DFT results

r2SCAN run on NiZr2 (space group I4/mcm), uniaxial strain ∥ [100]: +2.4% finished: electron-phonon coupling constant λ = 0.740, electron mean free path at room temperature = 2.085 nm
r2SCAN run on rock-salt zirconium nitride (space group Fm-3m), at a pressure of 8 GPa finished: electron-phonon coupling constant λ = 0.794, electron mean free path at room temperature = 5.342 nm [experiment: ZrN (Fm-3m) at ambient pressure: electron–phonon coupling constant 0.6266 (by McMillan's formula)]